Calculated properties

We ran r²SCAN on InIrRuHf [F-43m] and found that its nearest-neighbour bond length d(Hf–Ru) is 2.79 Å, its nearest-neighbour bond length d(Ir–In) is 2.79 Å and its nearest-neighbour bond length d(Ru–In) is 2.79 Å.
When double perovskite GaNaK2F6 is calculated with HSE, the calculated band-gap energy is 8.7 eV.
When orthorhombic silicon diselenide [Ibam] is calculated with r2SCAN+rVV10, the volume is 28 A^3/atom. In experiments on SiSe2 (Ibam), the volume is 28.28 Å³/atom (diffraction).
When AsI3 [R-3] is calculated with AM05 (remark: it relaxed far from the starting structure), the unit-cell parameter a is 7.202 Å and the lattice constant c is 35.240 Å. Experiment gives it a = 7.187, c = 21.39 Å (BiI3 type, rhombohedral, hexagonal axes).